- NbMnRhAl in F-43m: HSE06 mean atomic volume 13.8 Å3/atom
- MoCo2 in Cmcm: HSE06 mean atomic volume 11.6 Å3/atom
- ScNi3Ga2 in P63/mmc: r2SCAN mean atomic volume 13.4 Å3/atom
- SrBeSbH in P3m1, ε_[0001] = +3%, uniaxial: r2SCAN mean atomic volume 19.6 Å3/atom
- InAlO3 in Pm-3m: PBEsol mean atomic volume 9.9 Å3/atom
- Sb2AsS2 in C2/m: r²SCAN+D3(BJ) mean atomic volume 24.4 Å3/atom [lab value: volume = 24.04 Å³/atom (diffraction)]
- HfO2 in Pca21: SevenNet-l3i5+D3(BJ) (machine-learned potential) mean atomic volume 11.1 Å3/atom [lab value: HfO2 (P21/c): volume = 11.53 Å³/atom (diffraction)]
- CaHf2Pt2 in I4/mmm: r2SCAN mean atomic volume 22.6 Å3/atom